## CH3Br [Cmc21]
HSE06+D3 results
lattice constant a: 6.637 Å
lattice constant b: 5.360 Å
lattice constant c: 7.834 Å
density: 2.263 g/cm³
mean distance to the nearest neighbour: 1.256 Å

## GeAsSe [C2/m, No. 12], Sb<sub>Se</sub>
r²SCAN+rVV10 with HSE06 band edges results
transition level above valence band (+1/0): 0.52 eV
transition level below conduction band (+1/0): 0.56 eV

## Rb<sub>3</sub>Hg<sub>2</sub>MnCl<sub>9</sub> [P-3m1, No. 164]
r²SCAN+U+rVV10 results
Curie Weiss temperature: -74 K

## urusovite CuAlO(AsO<sub>4</sub>)
HSE06 results
electronic permittivity: 2.88
refractive index: 1.70
birefringence: 0.091
reflectance below the gap: 0.067
electronic polarisability: 9.56 Å³ per formula unit
experiment: refractive index = 1.722 (at 589 nm, greatest principal value)

## GdY<sub>2</sub>Mg<sub>3</sub>Ru<sub>2</sub>Pt [Amm2, No. 38]
r2SCAN results
formation energy: -0.5 eV/atom

## PdPt<sub>6</sub>Sb<sub>2</sub> [Immm, No. 71]
r2SCAN results
reflectance (450 nm): 51 %
reflectance (550 nm): 52 %
reflectance (633 nm): 59 %
reflectance (650 nm): 60 %

## AgCdGaS<sub>3</sub> [Cm, No. 8]
r²SCAN+rVV10 results
bulk modulus: 67 GPa

## MgZnGa<sub>4</sub>O<sub>8</sub> [Amm2, No. 38]
r2SCAN results
onset of strong absorption (10 per μm): 4.635 eV
reflectance at 589 nm: 11.30 %
refractive index at 589 nm: 2.013
extinction coefficient at 589 nm: 0.000
refractive index at 193 nm: 2.280
extinction coefficient at 193 nm: 0.377
experiment: Zn0.5Mg0.5Ga2O4 (alloy, spinel, Fd-3m): refractive index = 1.935 (single crystal, at 800 nm, ellipsometry)

## double perovskite tricalcium tellurate, T/K = 300
r2SCAN results
lattice thermal conductivity within one 100 nm grain (a): 2.5 W/(m K)
lattice thermal conductivity within one 100 nm grain (b): 2.7 W/(m K)
lattice thermal conductivity within one 100 nm grain (c): 2.5 W/(m K)

## LaRuIn<sub>5</sub> [P4/mmm, No. 123]
r2SCAN results
interband ε2 (0.5 eV): 45
interband ε2 (0.75 eV): 34
interband ε2 (1 eV): 31
interband ε2 (1.25 eV): 23
interband ε2 (1.5 eV): 21
interband ε2 (2 eV): 24

## Y<sub>3</sub>Sc<sub>2</sub>S<sub>7</sub> [Cm, No. 8]
r2SCAN results
wavelength (dip in reflectance): 680 nm
reflectance (dip in reflectance): 14 %

## Pb<sub>5</sub>Se<sub>2</sub>I<sub>6</sub> [C2/m, No. 12]
LDA results
remark: doubtful
hole mass (harmonic mean over directions): 1.495 m_e

## La<sub>6</sub>AmO<sub>12</sub> [R-3, No. 148]
r²SCAN shifted to the HSE06 gap results
calculated onset above band gap: 0.19 eV
onset of direct absorption at 10 per μm: 3.92 eV
direct absorption at 589 nm: 0.0072 per μm
efficiency of an ideal solar cell 0.5 μm thick by direct absorption: 17.5 %

## ZrRhIrIn [F-43m]
r2SCAN results
magnetisation: 0.088 T
spin polarisation at Fermi level: -25 %

## wurtzite GaN [P63mc], Al on Ga's site next to interstitial Ga
HSE06 results
remark: the host may rearrange around Al_Ga–Ga_i(+1)
metastable transition level above valence band (+2/+1): 2.00 eV
metastable transition level below conduction band (+2/+1): 1.19 eV

## Rb<sub>2</sub>SrBeH<sub>6</sub> [P2<sub>1</sub>, No. 4]
r2SCAN results
density: 2.82 g/cm³
energy above competing phases: 41 meV/atom
cohesive energy: 2.53 eV/atom

## GaSH [P1]
r²SCAN+D3(BJ) results
formation energy: -0.5 eV/atom

## alpha-MoCl3 [C2/m]
r²SCAN+rVV10 results
magnetic moment: 0.0 μB/atom

## LiAgMgBr<sub>4</sub> [Imma, No. 74]
r²SCAN+rVV10 results
electron effective mass: 0.30 m_e

## NbPt<sub>5</sub>Zn<sub>4</sub> [P4/mmm, No. 123]
r2SCAN results
shear modulus: 79.9 GPa
Young's modulus: 212 GPa
Poisson ratio: 0.33
density: 15.2 g/cm³
hydrostatic bulk modulus: 204 GPa
universal anisotropy index: 0.62

## hexagonal lanthanum tribromide [P6<sub>3</sub>/m, No. 176]
PBE0 results
lattice constant a: 8.070 Å
lattice constant c: 4.501 Å
experiment: a = 7.965, c = 4.512 Å

## Bi3NbO7 [C2221]
r2SCAN results
powder d: 0.21 pm/V
largest d with pump and harmonic polarised alike: 0.28 pm/V
Miller ratio: 0.001 pm/V

## Fe<sub>2</sub>Pd [Cmmm, No. 65]
PBEsol+DMFT results
calculated band gap: 0.0 eV

## MnGaSe<sub>3</sub> [Pnma, No. 62], T/K = 300
r2SCAN results
remark: metallic, and in good metals electrons carry most of the heat; the lattice part leaves out scattering by electrons, so may be too high
lattice thermal conductivity: 2.2 W/(m K)
isotopically pure lattice thermal conductivity: 2.2 W/(m K)
lattice thermal conductivity in 100 nm grains: 1.5 W/(m K)
lattice thermal diffusivity: 1.4 mm²/s
isochoric heat capacity: 1.60 MJ/(m³ K)
heat capacity weighted anharmonic linewidth percent of frequency: 2.7

## Ba<sub>2</sub>SrCaSb<sub>2</sub>O [Immm, No. 71], T/K = 300
r²SCAN+rVV10 results
lattice thermal conductivity: 2.4 W/(m K)
isotopically pure lattice thermal conductivity: 2.4 W/(m K)
lattice thermal conductivity in 100 nm grains: 1.7 W/(m K)
lattice thermal diffusivity: 1.9 mm²/s
isochoric heat capacity: 1.27 MJ/(m³ K)
heat capacity weighted anharmonic linewidth percent of frequency: 3.9

## Cu<sub>2</sub>HgSnSe<sub>2</sub>S<sub>2</sub> [C2, No. 5], conduction-band electrons
r²SCAN+SOC results
remark: The undoped crystal's own electrons and holes change the coefficient by 10 μV/K or more up to 10¹⁸ per cm³ at 300 K, up to 10¹⁹ at 600 K and up to 10¹⁹ at 900 K, and the second set's often at heavier doping and lower temperature too. Those values hang on the gap, and on giving electrons and holes the same relaxation time. r2SCAN can close a real gap. HSE06 gives these bands a gap of 0.49 eV
highest power factor over relaxation time (300 K): 3.0 ×10¹⁰ W/(m K² s)
highest power factor over relaxation time (600 K): 10 ×10¹⁰ W/(m K² s)
highest power factor over relaxation time (900 K): 19 ×10¹⁰ W/(m K² s)

## tetratitanium heptaoxide [P1, No. 1]
HSE06 results
calculated band gap: 1.2 eV
experiment: Ti4O7 (phase not stated): optical gap = 0.25 eV (low-temperature phase, approximate, optical absorption onset)

## Li<sub>2</sub>Al<sub>2</sub>SeS<sub>3</sub> [C2, No. 5]
r2SCAN results
mean electronic relative permittivity: 4.150
long-wavelength refractive index (mean over directions): 2.037

## NaSrAg<sub>2</sub>Te<sub>4</sub> [I4mm, No. 107]
r²SCAN+rVV10 results
field gradient Vzz (Na): 0.39 ×10²¹ V/m²
field gradient's asymmetry (Na): 0.00
quadrupole coupling size (Na): 0.991 MHz
highest NQR line (Na): 0.495 MHz
field gradient Vzz (Ag): 3.48 ×10²¹ V/m²
field gradient's asymmetry (Ag): 0.67

## monoclinic zirconium oxide, Hf<sub>Zr</sub>–Ca<sub>Zr</sub>
HSE06 results
net spin moment (charge -2): 0 μB

## LaBiO<sub>4</sub> [C2/c, No. 15], Bi/La site exchange, charge: 0
r2SCAN results
energy to exchange two nearby atoms: 1.90 eV

## zircon-type tantalum orthoborate
r²SCAN+rVV10 results
shear modulus: 174 GPa
Young's modulus: 438 GPa